DFT results

DD-RSH-CAM predicts that Se vacancy in BaYCuSe3 [Cmcm] (site 8f at 0 0.36 0.56) (remark: further charges may be stable) has a transition level ε(2+/+) measured from the VBM of 1.30 eV, a transition level ε(2+/+) measured down from the CBM of 0.87 eV, a transition level ε(+/0) measured from the VBM of 1.73 eV and a transition level ε(+/0) measured down from the CBM of 0.44 eV.

r²SCAN predicts that Al(TeO$_{3}$)F [No. 14] has an incompressibility of 90 GPa.

r2SCAN+SOC gives conduction electrons in KSc$_{2}$F$_{7}$ [No. 65] a Seebeck coefficient at room temperature and a carrier concentration of 1e+18 cm⁻³ of -650 μV K⁻¹, a Seebeck coefficient at room temperature and a carrier concentration of 1e+19 cm⁻³ of -452 μV K⁻¹, a Seebeck coefficient at room temperature and a carrier concentration of 1e+20 cm⁻³ of -258 μV K⁻¹ and a Seebeck coefficient at room temperature and a carrier concentration of 1e+21 cm⁻³ of -95 μV K⁻¹.

r²SCAN predicts that MgAuGa [No. 189] has a σ$_{abs}$/V for a small spherical nanoparticle in water at λ = 400–700 nm of 14 μm²/μm³ and a σ$_{abs}$/V for a small spherical nanoparticle in water at λ = 700–1350 nm of 3.2 μm²/μm³.

r2SCAN+rVV10, against HSE06's band edges predicts that a substitutional Co impurity at the In site in CdInPS [No. 160] has a depth of the donor charge transition level from the CBM of 1.46 eV, a defect acceptor level above the valence band edge of 0.58 eV, a depth of the defect's deepest level from the nearer band edge of 0.58 eV, a defect PL peak position of 0.82 eV and a classical energy barrier to non-radiative capture at the defect of 0.93 eV.

r2SCAN+rVV10 gives the (0001) facet of MoB$_{2}$Te$_{4}$ [No. 187] a surface formation energy of 0.17 J m⁻².

HSE predicts that a substitutional N impurity at the S site in BS$_{2}$ [No. 14] (4e site (0.24, 0.03, 0.27)) has a transition level ε(0/-) measured from the VBM of 1.11 eV and a transition level ε(0/-) measured down from the CBM of 2.16 eV.

r²SCAN predicts that Zr$_{4}$O$_{5}$N$_{2}$ [No. 108] has an energy above hull (E$_{hull}$) of 1 meV per atom, a cohesive energy per atom of 7.36 eV per atom and a density ρ of 5.97 g/cm^3.

HSE gives HgCd4S5 [R3m] a computed VBM–CBM gap of 1.51 eV.

r²SCAN predicts that MgMn$_{4}$GaC$_{2}$ [No. 187] has a fractional change in magnetic moment per fractional change in volume of 0.64 and a bulk modulus (K) of 127 GPa.

r2SCAN shifted to the HSE06 gap predicts that Pb4HgF10 [R-3m] has a threshold energy for direct absorption of 1 per micrometer of 4.06 eV, a computed E$_{onset}$ − E$_{g}$ of 0.31 eV, a threshold energy for direct absorption of 10 per micrometer of 5.10 eV, a direct optical absorption coefficient α at λ = 589 nm of 0.00 per μm and an ideal solar cell efficiency for a 0.5 μm thick absorber with direct absorption only of 0.0 %.

HSE06+SOC predicts that positive charge carriers (holes) in benitoite-type BaSi$_{4}$O$_{9}$ has a Seebeck coefficient at 600 K and a carrier concentration of 1e+18 cm⁻³ of 759 μV K⁻¹, a Seebeck coefficient at 600 K and a carrier concentration of 1e+19 cm⁻³ of 560 μV K⁻¹, a Seebeck coefficient at 600 K and a carrier concentration of 1e+20 cm⁻³ of 363 μV K⁻¹ and a Seebeck coefficient at 600 K and a carrier concentration of 1e+21 cm⁻³ of 172 μV K⁻¹.

MACE-MPA-0 (machine-learned potential) gives a substitutional Ag impurity at the Ti site in alpha-TiCr$_{2}$ (sublattice concentration 1/8) an energy of substitution of 1.56 eV.

r²SCAN gives La$_{3}$Pt$_{4}$Al$_{7}$ [No. 12] an optical dielectric constant (real part, 633 nm) of -7.5 and an imaginary part of the relative permittivity at 633 nm of 19.

HSE predicts that NaAcCrTcO$_{6}$ [No. 8] has a magnetization M of 0.10 Bohr magnetons per atom.

r²SCAN gives Zr$_{4}$Ga$_{5}$Al [No. 83] an Al 3p electron count per atom (filled states) of 2.2 and a barycentre of the filled part of the Al 3p band referenced to the Fermi energy of -2.89 eV.

HSE predicts that Tl$_{2}$MnSnTe$_{4}$ [No. 121] (-1% biaxial strain parallel to (001)) has a maximum atom-resolved spin moment of 4.482 μB.

r²SCAN gives Ta$_{4}$Ir$_{5}$Sb$_{5}$ [No. 82] a Ta-projected mean phonon frequency of 151 cm⁻¹, an Ir-projected mean phonon frequency of 146 cm⁻¹ and a Sb-projected mean phonon frequency of 160 cm⁻¹.

In the lab, unstrained Fe3Al (D03, Fm-3m) shows a magnetic anisotropy constant of -0.008 MJ/m³ (300 K, ordered). In the lab, unstrained Fe3Al (Fm-3m) shows an ordered moment of 1.5 μB (for Fe). GGA-PBEsol gives Fe3Al [Fm-3m] (-2.4% uniaxial strain along [111]) a density of electronic states g(E) within roughly 0.2 eV on either side of the Fermi level of 0.909 states/eV per atom, an average band velocity magnitude at E$_{F}$ of 2.284 10⁵ m/s, a spin polarization near the Fermi level of -28.12 %, a maximum atom-resolved spin moment of 2.271 μB, a MCA energy (positive for easy-axis anisotropy) of -0.028 meV per atom and a K$_{MCA}$ (> 0 for an easy axis) of -0.400 MJ/m³.

r²SCAN gives Ba$_{3}$Ag$_{2}$Au$_{3}$ [No. 63] a V$_{zz}$(Ag) of 9.77 ×10²¹ V/m² and an EFG asymmetry parameter η at the Ag site of 0.10.

r2SCAN+rVV10 gives P$_{4}$N$_{4}$F$_{8}$ [No. 14] a computed smallest valence-to-conduction band separation at the same k-point of 6.26 eV.

r2SCAN with HSE06 band edges gives interstitial O in Tm6UO12 [R-3] (in the growth that favours it most) an energy of formation for net charge +1 with the electron chemical potential at the VBM of 1.33 eV, an energy of formation for net charge 0 with the electron chemical potential at the VBM of 2.28 eV and an energy of formation for net charge -2 with the electron chemical potential at the VBM of 5.57 eV.

r²SCAN predicts that Ca$_{2}$Cu$_{3}$Zn$_{2}$ [No. 12] has a PDOS(E$_{F}$) of calcium 3d orbitals per eV per atom of Ca of 0.49, a PDOS(E$_{F}$) of copper 3d orbitals per eV per atom of Cu of 0.078 and a PDOS(E$_{F}$) of zinc 3d orbitals per eV per atom of Zn of 0.008.

HSE gives CsKMoSe$_{4}$ [No. 11] a computed VBM–CBM gap of 1.76 eV.